Calculated properties

ordered Hf<sub>0.5</sub>Zr<sub>0.5</sub>O<sub>2</sub> (space group I-4m2) (shear strain of +3% between the [110] and [001] directions) was studied in vdW-DF-cx, where its calculated band gap equals 4.05 eV. V<sub>3</sub>TeCl<sub>4</sub> (space group Cm) was studied in DFT (r2SCAN), where its calculated band gap equals 1.40 eV. Li2Cd3SiAs4 (space group I-42m) was studied in hybrid DFT (HSE06), where its calculated band gap equals 1.09 eV. YGaN<sub>2</sub> (space group P3m1) (-2.25% equibiaxial strain in (11-20)) was studied in GW (G0W0@PBE), where its calculated band gap equals 1.51 eV. KCdP (space group P6<sub>3</sub>/mmc) was studied in hybrid DFT (HSE06), where its calculated band gap equals 1.03 eV. As measured, unstrained MgLa (Pm-3m) has a band gap of 0 eV (a metal, no gap). Within DFT (PBEsol), MgLa (space group Pm-3m) (constrained to the MgY lattice) is found to have a calculated band gap of 0.00 eV. Within hybrid DFT (HSE06), Li<sub>2</sub>CdSe<sub>2</sub> (space group P-4m2) is found to have a calculated band gap of 2.50 eV. Within rSCAN, beta-germanium(IV) nitride is found to have a calculated band gap of 2.69 eV. Within PBE0@PBE, cristobalite-type boron arsenate (space group I-4) (9 GPa) is found to have a calculated band gap of 7.72 eV. In the lab, RuSe2 (Pa-3) shows a band gap of 0.9 eV. Within PBE0, ruthenium diselenide (RuSe<sub>2</sub>) (space group Pnnm) (remark: doubtful: the step to a band edge, which was taken from another method's bands, may not hold here) is found to have a calculated band gap of 2.01 eV. AlBNP (space group P3m1) (uniaxial strain ∥ [1-100]: -1.5%) was studied in GW (G0W0@PBE), where its calculated band gap equals 1.90 eV. Within DFT (r2SCAN), Sc<sub>2</sub>AsSe (space group R-3m) is found to have a calculated band gap of 0.00 eV. ordered AlAs<sub>0.5</sub>P<sub>0.5</sub> (space group Cm) was studied in B3LYP, where its calculated band gap equals 2.70 eV. Within hybrid DFT (HSE06), Rb₂KBiF₆ (space group Fm3̄m, no. 225) is found to have a calculated band gap of 6.08 eV. CrThGeO<sub>7</sub> (space group R3m) was studied in DFT (r2SCAN), where its calculated band gap equals 2.56 eV. Within DFT (r2SCAN), MoMnSi (space group Cmcm) is found to have a calculated band gap of 0.00 eV. half-Heusler titanium nickel tin (space group F-43m) was studied in hybrid DFT (HSE06), where its calculated band gap equals 0.60 eV. TlIn<sub>2</sub>GaSe<sub>4</sub> (space group I222) was studied in r2SCAN+rVV10, where its calculated band gap equals 0.40 eV. Within DFT (PBE), Mg<sub>2</sub>Co<sub>3</sub>Si (space group R-3m) is found to have a calculated band gap of 0.00 eV. ordered BeTe<sub>0.5</sub>Se<sub>0.5</sub> (space group Pna2<sub>1</sub>) was studied in hybrid DFT (HSE06), where its calculated band gap equals 3.44 eV. Experimentally, PbS0.5Se0.5 (alloy, Fm-3m) has a band gap of 0.33 eV (300 K). ordered PbS<sub>0.5</sub>Se<sub>0.5</sub> (space group P4/mmm) was studied in DFT (PBEsol) (remark: doubtful: the gap is so narrow that the bands may be crossed or inverted), where its calculated band gap equals 0.07 eV. Within DFT (r2SCAN), ordered NiGe<sub>0.25</sub>Si<sub>0.75</sub> (space group Pm) is found to have a calculated band gap of 0.00 eV. Within hybrid DFT (HSE06), lithium tetrachloroiodate (LiICl<sub>4</sub>) (space group P-1) is found to have a calculated band gap of 3.17 eV. Rb<sub>2</sub>Ge<sub>2</sub>O<sub>5</sub> (space group Cc) was studied in r2SCAN+rVV10, where its calculated band gap equals 3.54 eV. calcium thiocyanate (Ca(SCN)<sub>2</sub>) (space group P-4m2) was studied in hybrid DFT (HSE06), where its calculated band gap equals 4.36 eV. Within hybrid DFT (HSE06), Cs<sub>2</sub>NaP<sub>7</sub> (space group Cc) is found to have a calculated band gap of 2.75 eV. chlorine dioxide (ClO<sub>2</sub>) (space group P-1) was studied in hybrid DFT (HSE06), where its calculated band gap equals 0.76 eV. Experimentally, BAs (cubic (zinc blende), F-43m) at ambient pressure has a band gap of 1.82 eV (single crystal, 300 K, UV-visible absorption). cubic BAs (space group F-43m) (at 3 GPa) was studied in mBJ, where its calculated band gap equals 1.73 eV. Within HSEsol, NaBeSb (space group P6<sub>3</sub>/mmc) is found to have a calculated band gap of 1.42 eV. Within DFT (PBEsol), potassium hydride (KH) (space group Fm-3m) is found to have a calculated band gap of 3.25 eV. RhPdPt<sub>2</sub> (space group P4/mmm) was studied in DFT (r2SCAN), where its calculated band gap equals 0.00 eV. Measurements on bulk TiO2 (rutile, P42/mnm) find a band gap of 3.03 eV (direct forbidden). A (100) slab of rutile (titania) (11.5 Å thick film) was studied in hybrid DFT (HSE06), where its calculated band gap equals 3.66 eV.